First-principles data

crystal; symmetry; functional; bulk modulus [GPa]; experiment
parakeldyshite (Na2ZrSi2O7); P-1, no. 2; r²SCAN; 59; -
rhombohedral Pt4GaAl3; R3, no. 146; r²SCAN; 203; -
Co3Ni; P63/mmc; r²SCAN; 228; -
orthorhombic MgAu3Zn4; Immm, no. 71; r²SCAN; 106; -
tetragonal Au6InSb; I4/mmm, no. 139; WC; 136; -
La3S4; I-43d; rev-vdW-DF2; 82; bulk modulus 71.3 GPa (experimental value quoted in Table 1)
cubic MnNi7; Fm-3m, no. 225; HSE; 161; -
Ti4VIn3; P4/mmm; r²SCAN; 110; -
trigonal Sc4Cr2O9; P-3c1, no. 165; r²SCAN+U; 198; -
orthorhombic Y2CuSn; Amm2, no. 38; r²SCAN; 70; -
LaTaNbRu3; I4/mmm; PET-OMat-S (machine-learned potential); 148; -
monoclinic RuGe2; C2/m, no. 12; r²SCAN; 150; -
monoclinic Bi4InS7; Cm, no. 8; r²SCAN+rVV10; 42; -
AgPd2GaSe4; Pmmn; r²SCAN; 62; -
SrAlO(BO3); Pccn; r²SCAN; 67; -
orthorhombic CuGeAsTe; Pmn21, no. 31; r²SCAN+rVV10; 66; -